First-principles data

Mg2AgGa8 [Cmmm]
functional: SOGGA
electronic density of states near the Fermi level (within about 0.4 eV): 0.356 states/eV per atom

La2MgIr4Ge3 [P-4m2]
functional: DFT-r2SCAN
lanthanum electric field gradient (V_zz): 5.28 ×10²¹ V/m²
EFG asymmetry parameter η at the La site: 0.95
size of the La NMR quadrupolar coupling C_Q: 26.3 MHz
maximum lanthanum nuclear quadrupole resonance (NQR) frequency: 5.08 MHz
magnesium electric field gradient (V_zz): 0.10 ×10²¹ V/m²
EFG asymmetry parameter η at the Mg site: 0.00

Sr8LuMn15Sb16 [Cm]
functional: DFT-HSE06
computed bandgap: 0.00 eV

In3GaSe6 [R3]
functional: DFT-PBEsol
atomic volume: 24.3 Å³ per atom

Ag1 Au1 Mg2 [#123]
functional: mBEEF
electronic density of states near the Fermi level (within about 0.2 eV): 0.263 states/eV per atom
avg. Fermi velocity v_F: 12.48 10⁵ m/s

ordered Hf0.5Zr0.5O2 [#119], ε_biax = +1.5% in the (001) plane, all other strains zero
functional: DFT-HSE06
computed minimum direct energy gap: 5.793 eV

Cs2 Te2 [#55], vacancy on the tellurium sublattice
functional: r²SCAN+rVV10 with HSE06 band edges
ZPL for capture of a valence-band hole (initial charge state -1): 1.41 eV

Cs1 Cu1 O1 [#73]
functional: r²SCAN+U
G: 8 GPa
elastic modulus: 22 GPa

InAlS3 [P21/m]
functional: r²SCAN+rVV10
E_hull: 96 meV per atom
cohesive energy: 4.04 eV/atom
mass density: 3.60 g/cc

B1 Ir4 [#166]
functional: DFT-r2SCAN
computed bandgap: 0.00 eV

Ba1 F1 Sb1 Se2 (001) [#2], outermost layer Se, subsurface Sb2Se
functional: r²SCAN+rVV10
γ_surf: 0.17 J/m2

Ba1 F6 Na1 V1 [#149], (0001) in-plane biaxial strain of +1%
functional: sX-LDA
maximum site-projected spin moment: 1.925 μ_B

K2ScHBr6 [P-1]
functional: r²SCAN + spin-orbit coupling
magnitude of the valence-band spin splitting: 0.00 meV
valence-band spin-splitting coefficient α: 0.00 eV Å
conduction-band spin splitting: 0.00 meV
conduction-band spin-splitting coefficient α: 0.00 eV Å

Au1 Hf1 In1 Zn1 [#216]
functional: PET-OMAD-S (machine-learned potential)
min. optical phonon freq. at Γ (imag. as negative): 93.10 cm^-1

I4/mmm Ba2ZnN2(101) on P21/m V2O5(001)
functional: r²SCAN+rVV10 with HSE06 band edges
band offset VBM(Ba2ZnN2) − VBM(V2O5): 2.01 eV
band offset CBM(Ba2ZnN2) − CBM(V2O5): 0.363 eV

wurtzite gallium nitride, beryllium-on-gallium substitution adjacent to a magnesium-on-gallium substitution
functional: DFT-r2SCAN
remark: the host may rearrange around Be_Ga–Mg_Ga(+1)
metastable (+/0) CTL above the VBM: -0.74 eV

arsenopyrite-type RuSbTe [P21/c], electrons
functional: HSE06 + spin-orbit coupling
Seebeck coefficient S at T = 600 K and doping concentration 1e+18 cm⁻³: -763 μV/K
Seebeck coefficient S at T = 600 K and doping concentration 1e+19 cm⁻³: -565 μV/K
Seebeck coefficient S at T = 600 K and doping concentration 1e+20 cm⁻³: -367 μV/K
Seebeck coefficient S at T = 600 K and doping concentration 1e+21 cm⁻³: -176 μV/K

Ba2 In1 S5 Tb1 [#36]
functional: DFT-HSE06
remark: 4f levels left out
computed bandgap: 2.70 eV

Ag2 Br6 Hg1 Sr1 [#146]
functional: r²SCAN+rVV10
hole effective mass in the ab plane: 1.6 mₑ
effective mass of holes in the c direction: 1.2 mₑ

RbNaAg2Br4 [I222]
functional: r²SCAN+rVV10 shifted to the HSE06 gap
n (E ∥ a, λ = 589 nm): 1.98
refractive index n along [010] at λ = 589 nm: 1.96
refractive index along the c axis at 589 nm: 1.85

carbon disulfide (CS2) [#62]
functional: HSE06+D3
remark: without LO-TO splitting
highest Γ-point phonon frequency: 1574 cm^-1
experimental value: CS2 (Cmce): highest zone-centre phonon 1530 cm⁻¹ (ATR infrared)

Ag2 Al1 Au4 [#65]
functional: DFT-r2SCAN
(ρλ)_max (worst transport axis): 18.0 ×10⁻¹⁶ Ω m²

Ce1 S3 [#11]
functional: DFT-HSE06
computed single-layer band gap: 1.70 eV

Ca1 Ga2 Mg2 N4 [#8]
functional: DFT-PBEsol
heat of formation: -0.74 eV/atom

Ba1 S4 Si1 Sr1 (10-1) [#11], outermost layer Sr, subsurface S, from the bulk band edges
functional: DFT-HSE06
conduction band minimum below the vacuum level: 1.13 eV

Fe4 Mg1 Ti1 [#216], uniaxial strain ∥ [111]: +1%
functional: PBEsol+DMFT
largest long-lived d-shell local moment in the paramagnetic state: 0.911 μ_B
highest instantaneous on-site magnetic moment of the d electrons: 1.966 μ_B
quasiparticle mass renormalisation: 2.252

ordered SiSe1.5S0.5 [#8], vacancy on the sulfur sublattice
functional: DD-RSH-CAM
(0/-) CTL above the VBM: 3.33 eV
(0/-) CTL below the CBM: 0.33 eV

F_i at the C54-TiSi2(111)/Si(001) interface, 1.12×10¹⁴ atoms/cm²
functional: DFT-r2SCAN
remark: another sort of site lies lower; an idealized interface; this method failed its lab check
electron Schottky barrier height: 0.37 eV
Schottky barrier height to p-type material, φ_Bp: 0.41 eV

Al2 Cu5 [#139], at 2.5 gigapascals
functional: AM05
reflectivity at 589 nm: 63.31 %
optical constant n at 589 nm: 1.390
imaginary part of the refractive index at 589 nm: 3.073
optical constant n at 193 nm: 1.286
imaginary part of the refractive index at 193 nm: 1.956

C7H12Cl6N6O6 [#5], at 2 gigapascals
functional: TASK
computed minimum direct energy gap: 4.815 eV

ordered Ga0.25Al0.75N [#31], holes
functional: r²SCAN + spin-orbit coupling
highest power factor normalised by the relaxation time at 300 K with a Seebeck coefficient of magnitude no less than 100 microvolts per K: 9.7 ×10¹⁰ W/(m K² s)

amorphous iron-cobalt-boron (84 at.% Fe, 5 at.% Co and 11 at.% B)
functional: DFT-r2SCAN
remark: a learned potential made the glass
ρ: 7.54 g/cc